Computed values

- Sn₄InAg₃Ba₂ (P4̄m2, no. 115): r²SCAN atomic volume 28.0 Å³ per atom
- C₁₆H₁₃NO (P1̄, no. 2): r2SCAN+rVV10 shifted to the HSE06 gap static index of refraction (electronic only) 1.95, clamped-ion dielectric permittivity ε(∞) 3.81, index of refraction at 589 nm 2.13, birefringence Δn at long wavelengths 0.681, birefringence Δn at 589 nm 0.995, photon energy hν at the 1 per micron onset of direct absorption 2.64 eV
- RbLiSO₃·2H₂O (Cm, no. 8): r²SCAN energy separation between the two highest valence bands 0.93 eV
- Mn₂O₄B (P2₁/c, no. 14): r2SCAN+U E above hull 0.0 meV/atom, mass per unit volume 4.25 g/cm3
- In(001)/MoGe₂(001) junction, fit 3: r2SCAN+rVV10 interface separation energy 2.36 J m-2, minimum interfacial distance 2.80 angstrom, work function difference (In minus MoGe₂) -0.0983 eV
- AgTlSe (P4/nmm, no. 129): LDA lowest optical-branch frequency at the BZ center (negative for an imaginary mode) 32.86 cm-1
- In₂SrP₂ (R3̄m, no. 166): PBEsol on HSE06 bands + SOC isotropic average of the electron mobility at T = 300 K 1646 cm² V⁻¹ s⁻¹, basal-plane component of the electron mobility tensor at 300 K 1568 cm² V⁻¹ s⁻¹, μ_e along c at 300 K 1802 cm² V⁻¹ s⁻¹, μ_h (300 K, directional average) 472.6 cm² V⁻¹ s⁻¹, hole mobility along the c axis at 300 K 984.3 cm² V⁻¹ s⁻¹
- AgIrCu₂ (P4/mmm, no. 123): optB88-vdW (remark: doubtful: it includes the strain energy of another functional's geometry) ΔH_f 0.17 eV atom⁻¹
- Fe3PtSi4 (R3): PBEsol+DMFT largest screened d-shell local moment in the paramagnetic phase 0.499 μB, maximum instantaneous local moment of a d shell 1.651 μB, quasi-particle mass in units of the bare band mass 1.785
- CuBr₂ (C2/m, no. 12): r2SCAN+rVV10 rms vibrational amplitude of copper along a single axis at T = 0 K 0.055 angstrom, rms vibrational amplitude of bromine along a single axis at T = 0 K 0.051 angstrom
- ZrGaAcO₅ (C2/c, no. 15): r²SCAN occupation n_5f per Ac atom 0.4, actinium 5f band centre (filled states only, valence band top at zero) -1.62 eV, occupation n_4d per Zr atom 1.7, zirconium 4d band centre (filled states only, valence band top at zero) -2.55 eV, occupation n_2p per O atom 4.9, oxygen 2p band centre (filled states only, valence band top at zero) -1.60 eV
- CuYBaSe₃ (Cmcm, no. 63): r2SCAN+rVV10 DOS effective mass m_d* of the conduction band 0.63 m₀, N_c at 300 K 1.3e+19 per cm³, E_CB2 − E_CB1 0.47 eV, effective mass of holes 0.74 m₀, m_dh* 0.81 m₀, VB effective density of states at 300 K 1.8e+19 per cm³
- C₁₅H₁₈ClNO₄S (P2₁, no. 4): r2SCAN+rVV10 energy separation between the two highest valence bands 0.00 eV
- Bi₄As₃S (Pm, no. 6): r2SCAN+rVV10 average Bader volume per Bi atom 27.0 Å³, average Bader volume per As atom 27.2 Å³, average Bader volume per S atom 26.3 Å³
- double perovskite PtZnLa₂O₆, interstitial H, growth conditions giving the lowest defect formation energy: r2SCAN with HSE06 band edges midgap formation energy 1.35 eV
- ZnNaCsCl₄ (P2₁/m, no. 11): r2SCAN+rVV10 shifted to the HSE06 gap static index of refraction (electronic only) 1.65, clamped-ion dielectric permittivity ε(∞) 2.73, index of refraction at 589 nm 1.67, birefringence Δn at long wavelengths 0.019, birefringence Δn at 589 nm 0.020, ν_d 47
- FeCa₂N₂ (C2/m, no. 12): PET-OMat-S (machine-learned potential) (remark: not the ground state) atomic volume 15.4 Å³ per atom
- SnPbTl₂Cl₆ (P2₁/c, no. 14), 119Sn Mössbauer resonance: r2SCAN+rVV10 isomer shift (IS) at the Sn site relative to CaSnO₃ or SnO₂ 4.32 mm/s, nuclear quadrupole splitting of Sn 0.10 mm/s, Sn-site V_zz -1.12 ×10²¹ V/m², asymmetry parameter η of the Sn EFG tensor 0.71
- ZrTe₄ (P4/mcc, no. 124): r²SCAN highest phonon energy ħω_max 27 meV
- NiK₂F₆ (Fm3̄m, no. 225): r2SCAN+U DOS effective mass m_d* of the conduction band 6.3 m₀, N_c at 300 K 4e+20 per cm³, E_CB2 − E_CB1 0.21 eV, effective mass of holes 7.6 m₀, m_dh* 21 m₀, VB effective density of states at 300 K 2.5e+21 per cm³
- C₈H₁₂O₂ (P1̄, no. 2): r2SCAN+rVV10 calculated smallest direct band-gap energy E_g,dir 5.45 eV
- AgInSb (Fmmm): PBEsol mean density of states in a window of roughly ±0.2 eV centred on E_F 0.426 states/eV per atom, Drude plasma energy ħω_p averaged over directions 6.987 eV, ⟨ρλ⟩ (orientational average) 10.44 10⁻¹⁶ Ω m²
- MgRhPdSn (F-43m): r²SCAN closest Mg–Rh contact distance 2.76 angstrom, closest Pd–Sn contact distance 2.76 angstrom, closest Rh–Sn contact distance 2.76 angstrom
- Zr3SnN2 (P63/mmc): r²SCAN N(E_F) with SOC 0.29 per eV per atom
- Al₂MgSe₄ (R3̄m, no. 166), Al self-interstitial: r2SCAN+rVV10 with HSE06 band edges (remark: further charges may be stable) free-to-bound emission linewidth at 300 K (electron capture in charge state +2) 0.47 eV
- SnCrLaCaO₆ (Pc, no. 7): r2SCAN+U Ca-site V_zz -2.33 ×10²¹ V/m², asymmetry parameter η of the Ca EFG tensor 0.11, magnitude of the Ca quadrupole coupling constant 2.30 MHz, position of the highest-frequency peak in the calcium NQR spectrum 0.491 MHz, La-site V_zz -12.3 ×10²¹ V/m², asymmetry parameter η of the La EFG tensor 0.36
- ZrMg₂BiO₆ (R3, no. 146): r²SCAN √⟨u_c²⟩ of O at 298 K 0.083 angstrom, u_rms of O perpendicular to c at 298 K 0.075 angstrom
- I4/mcm Ni2B(101) on Pbam Ru5Si3(010): r2SCAN+rVV10 interface separation energy 4.17 J m-2, minimum interfacial distance 2.03 angstrom, work function difference (Ni₂B minus Ru₅Si₃) 0.30 eV
- In₂SbAs (I4̄2d, no. 122): GW (G₀W₀@HSE06) calculated E_g 0.33 eV [lab value: InAs0.50Sb0.50 (alloy, zinc blende, F-43m): band gap = 0.11 eV (film, 5 K, magneto-infrared transmission)]
- Ni₅SiS₂ (I4/mmm, no. 139): r2SCAN+rVV10 average partial charge on nickel by Bader partitioning 0.10 e, average partial charge on silicon by Bader partitioning 0.47 e, average partial charge on sulfur by Bader partitioning -0.49 e
- GaSr₅ (P4/mmm, no. 123): r²SCAN Ga-site V_zz -2.96 ×10²¹ V/m², asymmetry parameter η of the Ga EFG tensor 0.00, magnitude of the Ga quadrupole coupling constant 12.3 MHz, position of the highest-frequency peak in the gallium NQR spectrum 6.13 MHz
- Sc2Ir5InSi2 (P4/mbm): r²SCAN optical dielectric constant (real part, 633 nm) 6.1, absorptive part ε_2 of the complex permittivity for 633 nm light 13